HSE12s gives Cd3Zn2Se3STe (space group Cm) (uniaxially strained by +2% along [010]) a theoretical band gap of 1.49 eV. PBE0 gives Cd5SSeTe3 (space group Cm) (+3% equibiaxial strain in (001)) a theoretical band gap of 1.85 eV. HSE06 gives LiReCl6 (space group C2/m) a theoretical band gap of 1.01 eV. OFR2 gives Al2Sn2Se3S (space group Fmm2) (-4.5% uniaxial strain along [010], other dimensions held) a theoretical band gap of 0.00 eV. HSE06 gives AgHg2Br5 (space group Cm) a theoretical band gap of 1.93 eV. HSE12s gives Ti5Co2 (space group C2/c) (uniaxially strained by -2% along [010]) a theoretical band gap of 0.00 eV. PBEsol predicts that TiMn2In (space group P4/mmm) (remark: doubtful) has a theoretical band gap of 0.00 eV. HSE06 predicts that ZrNiGe (space group Pnma) has a theoretical band gap of 0.00 eV. r²SCAN+rVV10 predicts that C12H9ClFNO3 (space group P-1) has a theoretical band gap of 2.78 eV. r²SCAN gives TaTiSi2As2 (space group P4mm) (in the TaVSi2As2 lattice) a theoretical band gap of 0.00 eV. TASK predicts that Pb3CdSe4 (space group Amm2) has a theoretical band gap of 1.39 eV. HSE06 predicts that chalcopyrite zinc tin phosphide (space group I-42d) has a theoretical band gap of 1.73 eV. Experimentally, it has a band gap of 1.6 eV (chalcopyrite). HSE06 predicts that La2CuGaSe5 (space group Cmc21) has a theoretical band gap of 1.40 eV. HSE06 gives SrCaZr2O6 (space group Pmc21) a theoretical band gap of 5.49 eV. r²SCAN predicts that Ti3Zn (space group Pm-3m) has a theoretical band gap of 0.00 eV. DSH gives KTlS3 (space group Cmc21) (under +1.12% shear between [001] and [010]) a theoretical band gap of 2.31 eV. HSE06 predicts that CaAgAs (space group P4/nmm) has a theoretical band gap of 0.35 eV. HSE06 gives In4P3Sb (space group Pmm2) a theoretical band gap of 0.59 eV. HSE06 predicts that CoMnO3 (space group R-3) has a theoretical band gap of 2.31 eV. HSE06 predicts that yttrium hafnate pyrochlore has a theoretical band gap of 4.80 eV. r²SCAN predicts that MgCrPd14 (space group P4/mmm) has a theoretical band gap of 0.00 eV. HSE06 predicts that K6Fe3Br14 (space group P1) has a theoretical band gap of 1.42 eV. HSE06 predicts that Sr2LaNb4SbO8 (space group P21/m) has a theoretical band gap of 0.34 eV. PBE0 gives BeZn2OTe2 (space group P63mc) a theoretical band gap of 1.08 eV.